Computed values

monoclinic Ca2LaSbO6 (P2_1/c) / HSE06 hybrid DFT / calculated energy band gap 5.35 eV
tetragonal LaFeSi3 (I4mm), uniaxial strain ∥ [110]: -1.5% / vdW-DF / calculated energy band gap 0.00 eV
tetragonal NaLiCa4Sb2O2 (P4/mmm) / r²SCAN+rVV10 / calculated energy band gap 0.85 eV
trigonal Sr2NH (P-3m1), at the lattice parameters of Ba2NH / vdW-DF-cx / calculated energy band gap 1.70 eV
CuAl2-type FeGe2, +1.6% (110) biaxial strain / HSEsol / calculated energy band gap 0.00 eV [observed: unstrained FeGe2 (I4/mcm): band gap = 0 eV (metallic, no gap)]
triclinic Tl2HgUI6 (P1) / HSE06 hybrid DFT / calculated energy band gap 2.30 eV
tetragonal La2MgPt3Al4 (P-4m2) / r2SCAN meta-GGA / calculated energy band gap 0.00 eV
rhombohedral Li6TlIrO6 (R-3m) / HSE06 hybrid DFT / calculated energy band gap 1.53 eV